{"formula": "K2Fe(SO4)F2", "sg": "P21/m", "xc": "r2SCAN+U", "volume [Å³/atom]": 15.2}
{"formula": "Pd3AgCd4", "sg": "P4/mmm", "case": "without spin polarization", "xc": "r2SCAN meta-GGA", "volume [Å³/atom]": 17.4}
{"formula": "K2NiVCl6", "sg": "P21/c", "xc": "r2SCAN meta-GGA", "volume [Å³/atom]": 22.8}
{"formula": "15R-ZnS", "sg": "R3m", "case": "pressure: 3 GPa", "xc": "PBE+D3(BJ)", "volume [Å³/atom]": 18.8, "experiment": "ZnS (15-layer polytype, R3m) at ambient pressure: volume = 19.85 Å³/atom (diffraction)"}